Experimental results

According to lab measurements, H9C5N3O2 (P21/c, 76 atoms per cell, 296 K, diffraction) has a cell volume V of 717 Å³. In the laboratory, LiGeBO4 (I-4, 14 atoms per cell, diffraction) shows a cell volume V of 140 Å³. In the laboratory, V3Rh (cubic, Pm-3n, 8 atoms per cell) shows a cell volume V of 108 Å³. In the laboratory, CeRh3Si2 (orthorhombic ErRh3Si2 type, Imma, Z = 4, single crystal, 293 K, single-crystal x-ray diffraction) shows a cell volume V of 389 Å³. According to lab measurements, CuCo2S4 (Fd-3m, 56 atoms per cell, 295 K, powder XRD) has a cell volume V of 848 Å³. In the laboratory, Rb2NaFeF6 (elpasolite, Fm-3m, Z = 4) shows a cell volume V of 606 Å³. In the laboratory, Sr2Bi (La2Sb type, I4/mmm, Z = 4, X-ray diffraction) shows a cell volume V of 444 Å³. According to lab measurements, Sc3Ni20B6 (W2Cr21B6 type (tau), Fm-3m, 116 atoms per cell) has a cell volume V of 1190 Å³.